Q: What does DFT-r2SCAN give for BN in F-43m (-1% uniaxial strain along [110])?
A: The mean atomic volume is 5.9 Å³ per atom.
Experimentally, unstrained BN (F-43m) has a volume of 5.91 Å³/atom (diffraction).

Task: estimate the DFT-r2SCAN result for Cs2CoTlH6 in Fm-3m.
Answer: magnetic moment per atom 0.00 Bohr magnetons per atom

Q: What does DFT-r2SCAN give for HfNiH3 in Cmcm?
A: The mean atomic volume is 7.6 Å³ per atom.

Task: estimate the r²SCAN+rVV10 result for NaCdSb in Pnma.
Answer: formation energy per atom -0.42 eV/atom

Task: estimate the r²SCAN+D4 result for Au3I5 in I4/m.
Answer: magnetic moment per atom 0.00 Bohr magnetons per atom

Q: What does r²SCAN+rVV10 give for CaAl2P2 in P6_3/mmc?
A: The density ρ is 2.45 g/cm^3, the ΔE vs. competing phases is 25 meV per atom and the cohesive energy E_c is 4.26 eV/atom.

Q: What does r²SCAN+U give for Sm2MnFeO6 in P21/c (remark: 4f levels left out)?
A: The calculated band-gap energy is 0.91 eV.

Task: estimate the DFT-PBE result for Cd2TiSnO6 in R3.
Answer: speed of sound (shear waves, polycrystal) 2.598 km/s and Debye temperature (elastic) 371.4 K